{"compound": "triclinic BaAl₂TiSe₆", "space_group": "P1", "method": "PBE", "density [g cm⁻³]": 4.19, "decomposition energy ΔE_d (compound minus competing phases) [meV/atom]": 111, "energy of cohesion [eV/atom]": 4.13}
{"compound": "monoclinic LaTaO₄", "space_group": "P2/c", "system": "-1% uniaxial deformation along [001]", "method": "r²SCAN", "V/N [Å3/atom]": 13.8, "lab value": "unstrained LaTaO4 (Cmc21): volume = 13.70 Å³/atom (diffraction)"}